Computed values

- stishovite (silica), at p = 8 GPa: HSE06@PBE calculated minimum direct band gap 7.982 eV; vs observed: SiO2 (P42/mnm) at ambient pressure: optical gap 8.75 eV (single crystal, 290 K, optical absorption threshold)
- 3C-silicon carbide (F-43m, No. 216), uniaxial strain ∥ [110]: +1%: GW (G0W0@PBE) calculated minimum direct band gap 5.520 eV; vs observed: unstrained SiC (3C, F-43m): smallest direct gap 6.0 eV (298 K)
- HfPtSi (F-43m), +1.5% biaxial strain in the (111) plane: DFT (PBE) calculated minimum direct band gap 2.043 eV
- GaBP2 (P-4m2, No. 115), at p = 3 GPa: DFT (PBE) calculated minimum direct band gap 0.700 eV
- anatase-type SnO2 (I41/amd), -1% uniaxial strain along [110]: GW (G0W0@PBE) calculated minimum direct band gap 3.491 eV; vs observed: unstrained SnO2 (P42/mnm): band gap 3.6 eV (300 K, optical)
- GaInBP3 (P3m1, No. 156): HSE06@PBE calculated minimum direct band gap 0.899 eV
- PbAu2O4 (I4_1/a, No. 88): HSE06@PBE calculated minimum direct band gap 2.174 eV
- Tl2CdSe2O6 (R-3m, No. 166): PBE0@PBE calculated minimum direct band gap 4.889 eV
- zinc-blende AlP (F-43m): PBE+D3 calculated minimum direct band gap 3.269 eV; vs observed: smallest direct gap 3.62 eV (zincblende, 300 K, excitonic gap, photoluminescence)
- half-Heusler LiGaSi: HSE06 hybrid DFT calculated minimum direct band gap 1.808 eV
- indium monoselenide, atomically thin sheet, uniaxial Δa/a0 = +4% at fixed transverse dimensions, with a the shortest lattice vector: HSE06 hybrid DFT calculated minimum direct band gap 2.584 eV
- tetragonal perovskite lead titanate, (001) plane strained biaxially by +2.4%: GW (G0W0@PBE) calculated minimum direct band gap 3.559 eV
- 3R-CuRhO2, (0001) biaxial strain, ε∥ = +1.6%, ε⊥ = 0: revTPSS calculated minimum direct band gap 1.190 eV
- wurtzite indium nitride, at p = 3 GPa: r2SCAN meta-GGA (remark: doubtful: the gap is so narrow that the bands may be crossed or inverted) calculated minimum direct band gap 0.137 eV; vs observed: InN (P63mc) at ambient pressure: band gap 0.7 eV (photoluminescence)
- zinc-blende beryllium telluride, at p = 1 GPa: HSEsol calculated minimum direct band gap 4.459 eV; vs observed: BeTe (F-43m) at ambient pressure: smallest direct gap 4.1 eV (298 K)
- Sr2ZnN2 (I4/mmm, No. 139): TASK calculated minimum direct band gap 1.879 eV